Computed values

1. GeSn (6.25% Sn)/HgZnS (37.5% Hg) heterostructure, (110) orientation, at the in-plane lattice constant of Ge: HSE06 with spin–orbit coupling valence band discontinuity ΔE_v (positive if higher in Ge0.9375Sn0.0625) 1.662 eV, calculated E_g(Ge0.9375Sn0.0625) 0.482 eV, calculated E_g(Hg0.375Zn0.625S) 1.799 eV
2. cubic Nd2Zr2O7 (Fd-3m): B3LYP Debye temperature T_D 530 K [measured: Debye temperature 514 K (pyrochlore, powder, calorimetric, heat capacity)]